Simulation summary

r2SCAN gives Co1 Ga1 Pt1 Ti1 in F4̄3m, cubic a 3d orbital population per Ti atom (occupied states) of 2.9, an EF-referenced center of mass of the occupied Ti 3d partial DOS of -2.73 eV, a 3d orbital population per Co atom (occupied states) of 7.8, an EF-referenced center of mass of the occupied Co 3d partial DOS of -2.55 eV, a 5d orbital population per Pt atom (occupied states) of 8.9 and an EF-referenced center of mass of the occupied Pt 5d partial DOS of -4.69 eV.

r²SCAN+rVV10 gives Ba1 Sb2 Se4 in P2₁/c, monoclinic an effective mass of electrons at an angle of 12° to the crystallographic c axis of 0.30 m0, an electron eff. mass (12° off the (100) normal) of 1.1 m0 and an effective mass of electrons along the crystallographic b axis of 2.7 m0.

In the lab, H4 K2 Mn3 O12 P4 (R-3m) shows a volume of 12.15 Å³/atom (293 K, diffraction). r²SCAN+U gives H4 K2 Mn3 O12 P4 in R3̄m, rhombohedral a volume per atom of 12 A^3/atom.

r²SCAN with HSE06 band edges predicts that antisite magnesium on the barium sublattice in Ba1 Mg1 O2 in Cmcm, orthorhombic (in the growth that favours it most) has an energy of formation for net charge +2 with the electron chemical potential at the VBM of 2.30 eV, an energy of formation for net charge 0 with the electron chemical potential at the VBM of 2.03 eV and an energy of formation for net charge -2 with the electron chemical potential at the VBM of 12.24 eV.

r²SCAN+rVV10 predicts that K2 Sc2 Se6 U1 in C2/m, monoclinic has an E_f of -1.8 eV per atom.

r2SCAN predicts that CuNb2O6 in Pbcn (at 300 K) has an a-axis κph within one 100 nm crystallite of 2.8 W/m-K, a b-axis lattice thermal conductivity of a single 100 nm grain of 4.2 W/m-K and a lattice contribution to the thermal conductivity along c within one grain of size 100 nm of 4.0 W/m-K.

r²SCAN+rVV10 predicts that Br9 Cd2 Rb3 Sr1 in P3̄m1, trigonal has a closest Cd–Br contact distance of 2.71 Å, a closest Sr–Br contact distance of 2.94 Å and a closest Rb–Br contact distance of 3.73 Å.

r²SCAN+rVV10 predicts that a film of NiGe(001) on SiO₂(110) [I4̄2d] has a minimum atom–atom distance between film and substrate of 1.81 Å.

r2SCAN gives BaCaSi in Pnma (at 600 K) a cubic anharmonic force as a percentage of the harmonic force at classical thermal displacements of 27, a four-phonon percentage of the total scattering rate of heat-carrying phonons of 16 and a coherence contribution to lattice thermal conductivity in percent of 15.

r²SCAN+rVV10 predicts that amorphous IGZO (Ga:In:Zn = 39:39:22) (remark: a learned potential made the glass) has a 300 K min. thermal conductivity (Cahill-Pohl) of 0.94 W/m-K, a κ_min (Cahill-Pohl, high-T limit) of 1.0 W/m-K, a longitudinal wave velocity of 5.11 km/s and a transverse speed of sound of 2.56 km/s.

r²SCAN+rVV10 predicts that stannite Ag₂ZnSiSe₄ has a magnetic moment per atom of 0.0 μB/atom.

r²SCAN+rVV10 predicts that Br2 Cd1 Cl1 Tl1 in P4/mmm, tetragonal has a formation energy relative to the convex hull of 80 meV atom⁻¹, an energy of cohesion of 2.66 eV per atom, a volumetric mass density of 5.63 g/cm³ and a heat of formation with spin-orbit effects included of -1.027 eV per atom.